{"compound": "ZrRh", "space_group": "#63", "method": "PBEsol", "cell volume per atom [Å3/atom]": 17.6, "observed": "ZrRh (Pm-3m): volume 17.89 Å³/atom (diffraction)"}
{"compound": "KSr2AcSe4", "space_group": "#10", "method": "r²SCAN+rVV10", "energy separation between the two highest valence bands [eV]": 0.00}